DFT results

| compound | space group | system | functional | remark | result | lab value |
|---|---|---|---|---|---|---|
| LiMg$_{5}$TaO$_{8}$ | Immm, #71 | ion: Ni2+, site: Mg | NEVPT2 | - | Ni²⁺ ³T_2 absorption band energy 1.11 eV; Ni²⁺ ³T_1(F) absorption band energy 1.91 eV; Ni²⁺ ³T_1(P) band position 3.48 eV | - |
| TiNbB2S2 | P3m1 | - | r2SCAN meta-GGA | - | total magnetic moment per atom 0.00 μB per atom | - |
| beryllium diphosphide | I4$_{1}$/amd, #141 | - | DFT (PBE) | - | formation energy from the elements -0.30 eV atom⁻¹ | - |
| Ca2PCl | R-3m | - | HSE06 hybrid DFT | - | calculated energy band gap 2.22 eV | - |
| BaSrTc2O6 | P4/mmm | - | HSE06 hybrid DFT | - | calculated minimum direct band gap 2.87 eV; signed distance to the hull of all other phases (positive above) 8 meV atom⁻¹ | - |
| Rb2C2 | P-62m | - | HSE06 hybrid DFT | - | calculated energy band gap 4.65 eV | - |
| Li2MgMn3O8 | R-3m | - | r2SCAN+U | - | mean atomic volume 9.8 Å³ per atom | - |
| 1T-LiTiS2 | P-3m1 | +1.6% biaxial strain in the (11-20) plane | DFT (PBE) | - | DOS near E$_{F}$ (about ±0.2 eV) 0.547 states/eV per atom; average band velocity magnitude at E$_{F}$ 3.475 10⁵ m/s; Drude ħω_p (rms average over x, y and z) 3.599 eV; product of resistivity and electron mean free path, averaged over directions 15.18 10⁻¹⁶ Ω m²; strain energy per atom 3.812 meV atom⁻¹; ⟨σ$_{∥}$⟩ (tension positive) 2.184 GPa | - |
| Ba$_{2}$Mn$_{2}$SbPF$_{2}$ | P4mm, #99 | - | r2SCAN meta-GGA | or more | effective hole mass m$_{h}$* along the direction of largest mass 50 m_0 | - |
| CdGeP2 | Pna21 | - | HSE06 hybrid DFT | - | calculated minimum direct band gap 1.89 eV | CdGeP2 (I-42d): band gap 1.8 eV |
| K$_{2}$TlCl$_{3}$ | Cmmm, #65 | metal: K | r2SCAN+rVV10 | - | cathodic limit vs. K 2.15 V; K capacity of the first reduction step 69 mAh/g; V$_{ox}$ vs. K 3.63 V; first-step K extraction capacity 55 mAh/g | - |
| BeZnSe$_{2}$ | R3m, #160 | +0.5% biaxial strain parallel to (0001) | PET-OMAD-S (machine-learned potential) | - | mean atomic volume 19.7 Å³ per atom | - |
| NaTlSb$_{2}$Se$_{4}$ | C2/m, #12 | +2% strain along [001], no Poisson relaxation | DFT (PBEsol) | - | lowest zone-center optical phonon frequency (negative if imaginary) 43.40 cm^-1 | - |
| NiMn$_{2}$Cr$_{3}$O$_{8}$ | R$\bar{3}$m, #166 | - | r2SCAN meta-GGA | - | mean atomic volume 10.5 Å³ per atom | - |
| Hf$_{5}$Si$_{3}$C | P6$_{3}$/mcm, #193 | - | r2SCAN meta-GGA | - | total magnetic moment per atom 0.00 μB per atom | - |
| ordered ZrTa$_{0.5}$Nb$_{0.5}$ | Cmmm, #65 | - | r2SCAN meta-GGA | - | ρ 9.41 g/cc; signed distance to the hull of all other phases (positive above) 170 meV atom⁻¹; cohesive energy 6.27 eV atom⁻¹; Fermi-level density of states 1.64 per eV per atom | - |
| SrSnP | P4/nmm, #129 | - | r2SCAN meta-GGA | - | mean atomic volume 28.7 Å³ per atom | - |
| δ-Pd$_{2}$Al$_{3}$ | - | - | rev-vdW-DF2 | - | mean atomic volume 16.0 Å³ per atom | - |
| Cs2NiP2 | Cmcm | - | r2SCAN+rVV10 | - | mean atomic volume 29.1 Å³ per atom | - |
| MnRhGe | Pnma, #62 | - | r2SCAN meta-GGA | - | ρ 8.57 g/cc; signed distance to the hull of all other phases (positive above) 23 meV atom⁻¹; cohesive energy 4.69 eV atom⁻¹; Fermi-level density of states 0.26 per eV per atom | - |
| BaIr$_{3}$Zn$_{2}$ | P6/mmm, #191 | - | DFT (PBE) | - | formation energy from the elements -0.18 eV atom⁻¹ | - |
| NaSrP | P$\bar{6}$2m, #189 | - | r2SCAN meta-GGA | - | max(⟨m$_{e}$*⟩, ⟨m$_{h}$*⟩) 0.54 m_0 | - |
| Ce$_{3}$Ni$_{6}$Si$_{2}$ | Im$\bar{3}$m, #229 | - | r2SCAN meta-GGA | - | ρ 8.16 g/cc; signed distance to the hull of all other phases (positive above) 26 meV atom⁻¹; cohesive energy 5.02 eV atom⁻¹; Fermi-level density of states 0.94 per eV per atom | - |
| ScTiSb | I4/mmm, #139 | - | DFT (PBE) | - | ρ 5.64 g/cc; signed distance to the hull of all other phases (positive above) -35 meV atom⁻¹; cohesive energy 4.73 eV atom⁻¹; Fermi-level density of states 1.13 per eV per atom | - |
| half-Heusler ThNiSn | - | compare: elements | RPBE | - | volume calculated with the RPBE functional 24.33 Å³ per atom; formation energy computed using the RPBE functional -0.672 eV atom⁻¹ | volume 23.35 Å³/atom (diffraction) |
| Li$_{2}$MgGeS$_{4}$ | P$\bar{4}$2m, #111 | - | r2SCAN meta-GGA | - | ρ 1.85 g/cc; signed distance to the hull of all other phases (positive above) 71 meV atom⁻¹; cohesive energy 3.70 eV atom⁻¹ | - |
| YCo$_{2}$Si$_{2}$ | I4/mmm, #139 | - | DFT-LDA | - | mean atomic volume 13.9 Å³ per atom | - |
| ThTe2I2 | C2/m | sheet, 1 layer | PET-OMat-S+D3(BJ) (machine-learned potential) | - | energy of cleavage 0.29 J/m2 | - |
| NaOs2Si2 | I4/mmm | - | r2SCAN+rVV10 | - | mean atomic volume 16.3 Å³ per atom | - |
| Ru$_{2}$MoGa | Fm$\bar{3}$m, #225 | - | r2SCAN meta-GGA | - | formation energy from the elements -0.17 eV atom⁻¹ | - |
| ScHfRu$_{2}$ | Fm$\bar{3}$m, #225 | - | DFT (PBEsol) | - | logarithmic average phonon frequency ω$_{log}$ 17.3 meV; twice the first moment of the Eliashberg function α²F(ω) 59 meV² | - |
| Na$_{2}$ZnO$_{2}$ | Ibam, #72 | - | r2SCAN meta-GGA | - | calculated smallest direct gap 1.901 eV | - |